First-principles data

Task: estimate the DFT (r2SCAN) result for Ni4Ga3 (R-3).
Answer: volume-normalized absorption cross section of a small nanosphere in water (400–700 nm) 24 μm²/μm³ and volume-normalized absorption cross section of a small nanosphere in water (700–1350 nm) 6.9 μm²/μm³

Task: estimate the r2SCAN+rVV10 result for K4HI2Cl (P2/m).
Answer: conduction-band density-of-states effective mass 0.82 m0, effective density of states at the conduction band edge at 300 K 1.9e+19 cm⁻³, energy separation between the two lowest conduction bands 0.83 eV, hole effective mass 9.2 m0, valence-band density-of-states effective mass 10 m0 and 300 K effective density of valence-band states N_V 7.9e+20 cm⁻³

Task: estimate the DFT (r2SCAN) result for ScNbAl2 (P4/mmm).
Answer: average Bader charge of Sc 1.32 e, average Bader charge of Nb -0.27 e and average Bader charge of Al -0.53 e

Q: What does hybrid DFT (HSE06) give for LuHfGe₄ (Pm)?
A: The ΔH_f is -0.56 eV/atom.

Q: What does hybrid DFT (HSE06) give for O on N's site in Sr2TaN3 (C2/c) (site 8f at 0.17 0.34 0.37)?
A: The (0/1+) thermodynamic transition level above the valence band edge is 2.86 eV, the (0/1+) thermodynamic transition level below the conduction band edge is 0.65 eV, the (1-/0) thermodynamic transition level above the valence band edge is 3.16 eV and the (1-/0) thermodynamic transition level below the conduction band edge is 0.35 eV.

Q: What does r2SCAN + spin-orbit coupling give for beta-OsP₄ (P1̄)?
A: The valence-band spin-splitting energy is 0.00 meV, the α (VB spin splitting) is 0.00 eV Å, the conduction band spin-splitting energy is 0.00 meV and the conduction-band spin-splitting coefficient α is 0.00 eV Å.

Q: What does r2SCAN+rVV10 give for C2H4N6O2 (C2/c)?
A: The electron effective mass is 14.00 m0.

Task: estimate the r2SCAN+U+rVV10 result for RbVSbI₆ (P312).
Answer: splitting between the top valence band and the next same-spin band 0.01 eV

Task: estimate the PBEsol+DMFT at 600 K with U = 8 eV result for V2WO6 (P42/mnm) (u: 8.0, double counting: following, bands: pbesol, kelvin: 600).
Answer: smaller of the magnetic-ion shares of the valence and conduction band edge states in DMFT, taken as 0 when no gap exists or a wide band sets it 55 %

Q: What does DFT-PBEsol give for eta-carbide-type Ti₃Zn₃O?
A: The calculated density is 6.51 g/cc, the energy relative to competing phases is -28 meV/atom and the DOS at E_F is 0.67 per eV per atom.

Q: What does r2SCAN+rVV10 with HSE06 band edges give for gallium at the germanium position in Ge₃SeS₂ (P2₁/m) (site 2e at 0.34 0.25 0.83)?
A: The (1-/0) thermodynamic transition level above the valence band edge is 0.03 eV and the (1-/0) thermodynamic transition level below the conduction band edge is 0.87 eV.

Task: estimate the DFT (r2SCAN) result for the (100) Mg₃Sn₂O₇ surface (Cmc2₁) (O-terminated, with Mg beneath, from the bulk band edges).
Answer: surface ionization energy 6.99 eV

Q: What does DFT (r2SCAN) give for ScTi₂Ni₉ (P4/mmm)?
A: The Sc 3d projected DOS at the Fermi level (states/eV per Sc atom) is 0.059, the Ti 3d projected DOS at the Fermi level (states/eV per Ti atom) is 0.10 and the Ni 3d projected DOS at the Fermi level (states/eV per Ni atom) is 0.51.

Task: estimate the r2SCAN shifted to the HSE06 gap result for zinc-blende SiC.
Answer: direct absorption coefficient at 589 nm 0.00 per μm and ideal solar cell efficiency for a 0.5 μm thick absorber with direct absorption only 0.0 %

Task: estimate the r2SCAN + spin-orbit coupling result for n-type conduction in KLiPO₃F·H₂O (P2₁/c).
Answer: maximum PF/τ at 300 K 3.1 ×10¹⁰ W/(m K² s), maximum PF/τ at 600 K 8.8 ×10¹⁰ W/(m K² s) and maximum PF/τ at 900 K 15 ×10¹⁰ W/(m K² s)

Task: estimate the SevenNet-0 (machine-learned potential) result for CrMo₃ (Fm3̄m) (at 5 GPa).
Answer: cell volume per atom 14.8 Å³/atom

Task: estimate the DFT (r2SCAN) result for GdB3O6 (C2/c) (at 300 K).
Answer: median heat-carrier speed in the most thermally conductive direction 2.9 km s⁻¹ and median relaxation time τ of the heat carriers in the direction of maximum thermal conductivity 1.2 ps

Q: What does DFT (r2SCAN) give for the 119Sn Mössbauer spectrum of Ca4CoSn8 (Pmm2)?
A: The mean isomer shift δ with respect to CaSnO₃ or SnO₂ is 2.26 mm/s.

Q: What does DFT (r2SCAN) give for Y₂NiAl₄Ge₂ (I4/mmm)?
A: The product of resistivity and electron mean free path along the least favourable axis is 72.2 ×10⁻¹⁶ Ω m².

Q: What does DFT (r2SCAN) give for CaBi₆O₄(PO₄)₄ (P1̄)?
A: The cell volume per atom is 13.5 Å³/atom.
Measurements on CaBi6O4(PO4)4 (P-1) find a volume of 13.41 Å³/atom (293 K, diffraction).

Task: estimate the SevenNet-0 (machine-learned potential) result for Ti₂Ag₅ (I4/mmm).
Answer: ΔH_f -0.05 eV/atom

Q: What does r2SCAN+rVV10 give for CsEr₆CI₁₂ (R3̄)?
A: The conduction-band density-of-states effective mass is 4.1 m0, the effective density of states at the conduction band edge at 300 K is 2.1e+20 cm⁻³, the energy of the next same-spin conduction band above the lowest conduction band is 0.00 eV, the hole effective mass is 7.8 m0, the valence-band density-of-states effective mass is 11 m0 and the 300 K effective density of valence-band states N_V is 8.6e+20 cm⁻³.

Task: estimate the hybrid DFT (HSE06) result for BaMn(AsO4)2 (C2/m).
Answer: theoretical band gap 3.57 eV

Q: What does the study of adsorption in HSE06+D4 (starting from r2SCAN+rVV10's structures) give for the (010) surface of InGaS3 (Cmc21)?
A: The energy of adsorption of CO from the D4-corrected HSE06 hybrid functional is -0.13 eV.